First-principles data

Ni7Ge8 (P2/m) | r2SCAN | distance between the nearest nickel and germanium atoms: 2.35 Å
anatase hafnium dioxide, at 3 GPa | PBEsol | volume per atom: 13.6 A^3/atom; vs measured: HfO2 (P21/c) at ambient pressure: volume = 11.53 Å³/atom (diffraction)
InZr2(PO4)3 (R-3c) | r2SCAN | constant-volume specific heat capacity at 298 K: 0.519 kJ/(kg K)
triclinic MgV5O10 (P1) | r2SCAN+U and HSE06 | frequency of the highest polar LO mode: 841 1/cm
cubic MnPd2In (Fm-3m) | HSE06 | volume per atom: 16.5 A^3/atom
triclinic C8H8AgN3O3 (P-1) | r2SCAN+rVV10 | E_hull: 258 meV atom⁻¹ | cohesive energy (E_coh): 4.87 eV atom⁻¹ | theoretical density: 2.26 g/cm³
monoclinic Sb2AsS2 (C2/m), antimony vacancy, site 4i at 0.05 0 0.33, in the growth that favours it most | r2SCAN+rVV10 with HSE06 band edges (remark: further charges may be stable) | formation energy (E_F = E_g/2): 1.20 eV
monoclinic NiAu2 (C2/m) | EAM (force field) | Hill-averaged shear modulus G_H: 32.92 GPa | modulus of elasticity (Hill average): 92.16 GPa | Poisson's ratio ν_H in the Hill approximation: 0.400 | speed of sound (longitudinal, polycrystalline): 3.440 km/s | S-wave velocity of the polycrystalline material: 1.407 km/s | θ_D from elastic constants: 192.0 K
orthorhombic CuCrHfSe4 (Imma) | r2SCAN | effective mass of electrons: 0.29 m_0
CaGe (Cmcm) | r2SCAN | volume per atom: 24.6 A^3/atom
tetragonal Mg2RhIr2Zn5 (P4/mbm) | r2SCAN | Fermi-level density of states: 0.34 per eV per atom
Zn3O(SO4)2 (P21/m) | r2SCAN shifted to the HSE06 gap | long-wavelength limit of the optical refractive index n_∞: 1.65 | high-frequency dielectric constant: 2.72 | index of refraction n for 589 nm light: 1.66 | static electronic birefringence: 0.001 | optical anisotropy Δn (589 nm): 0.001 | V-number: 70
orthorhombic YSeI (Pmmn) | TASK | calculated band-gap energy: 3.58 eV
tetragonal MoPdAg2 (P4/nmm) | r2SCAN | formation energy from the elements: 0.15 eV atom⁻¹
hexagonal Zr3Ti2CuBi3 (P63/mcm) | r2SCAN+rVV10 (remark: the magnetic order is undecided) | net magnetic moment μ: 0.00 μB/atom
orthorhombic Pd6Cu2Ga (Fmmm) | r2SCAN | modulus of elasticity in shear: 53.4 GPa | E: 145 GPa | transverse contraction ratio: 0.36 | theoretical density: 11 g/cm³ | bulk modulus: 174 GPa | universal anisotropy index (5G_V/G_R + K_V/K_R − 6): 2.3
Sc4Hf2Tc3Al3 (P-3m1) | r2SCAN, with independent particles | film k at 365 nm: 3.10 | Re(ñ) of the film at 365 nm: 3.38
monoclinic zirconium oxide, pair made of strontium on the zirconium site and titanium on the zirconium site | HSE06 | (2-/3-) thermodynamic transition level above the valence band edge: 4.35 eV | (2-/3-) thermodynamic transition level below the conduction band edge: 0.86 eV
pyrochlore yttrium dititanate | r2SCAN0 | elastic constant C33: 390 GPa | elastic constant C44: 115 GPa | elastic constant C66: 115 GPa; vs measured: C44 = 97.18 GPa (single crystal, resonant ultrasound spectroscopy)
Fe(110) coating on Zr-terminated CaZrO3(010) | r2SCAN+rVV10 | interfacial separation: 1.55 Å
Ti3V (Fm-3m) | r2SCAN | net magnetic moment μ: 0.06 μB/atom
triclinic RbLi2BiBr3Cl3 (P1), +1% biaxial strain in the (100) plane | r2SCAN | wavenumber of the lowest-lying optical phonon at the Brillouin zone centre (negative if imaginary): 36.48 1/cm | mean clamped-ion dielectric constant: 2.902 | orientationally averaged refractive index in the long-wavelength limit: 1.704
Rb3CeU2Te6 (C2/m) | r2SCAN+rVV10 | E_hull: 0.0 meV atom⁻¹ | cohesive energy (E_coh): 4.21 eV atom⁻¹ | theoretical density: 5.76 g/cm³ | formation energy with SOC: -1.360 eV atom⁻¹
HfTaMoO6 (P-31c), at 300 K | r2SCAN+U | median mean free path of heat-carrying phonons: 92 nm | median group speed of heat-conducting phonon modes: 2.9 km/s | median relaxation time of heat-carrying phonons: 26 ps